Laboratory data

When DyZnAsO (P4/nmm, 8 atoms per cell, powder) is measured, the conventional cell volume is 137.7 Å³, or 17.21 Å³ per atom.
When Fe2CoO4 (spinel structure, Fd-3m, Z = 8) is measured, the conventional cell volume is 582.2 Å³, or 10.40 Å³ per atom.
When Mo4P3 (Pnma, Z = 8, diffraction) is measured, the conventional cell volume is 802.7 Å³, or 14.33 Å³ per atom.
Researchers measured Cs2PtBr6 (K2PtCl6 type, Fm-3m, Z = 4) and found that its conventional cell volume is 1215 Å³, or 33.74 Å³ per atom.
When OsO2 (rutile type, P42/mnm, 6 atoms per cell) is measured, the conventional cell volume is 64.56 Å³, or 10.76 Å³ per atom.
Researchers measured NiSe (B8_1, P63/mmc, Z = 2) and found that its conventional cell volume is 61.76 Å³, or 15.44 Å³ per atom.
Researchers measured Rb2TiSi3O9 (P63/m, Z = 2, diffraction) and found that its conventional cell volume is 409.5 Å³, or 13.65 Å³ per atom.
When NH11PtC5O2SCl2 (P1, Z = 2, 130 K, diffraction) is measured, the conventional cell volume is 509.5 Å³, or 11.08 Å³ per atom.
When H5C3SN3O4 (P-1, 32 atoms per cell, 288 K, diffraction) is measured, the conventional cell volume is 334.6 Å³, or 10.46 Å³ per atom.
When UMoC2 (Pnma, Z = 4, 295 K, neutron powder diffraction) is measured, the conventional cell volume is 199.3 Å³, or 12.45 Å³ per atom.
Researchers measured C8H21NO4S (P-1, 70 atoms per cell, 295 K, diffraction) and found that its conventional cell volume is 589.9 Å³, or 8.43 Å³ per atom.
When TiCo (bcc, Pm-3m, 2 atoms per cell, X-ray diffraction) is measured, the conventional cell volume is 26.76 Å³, or 13.38 Å³ per atom.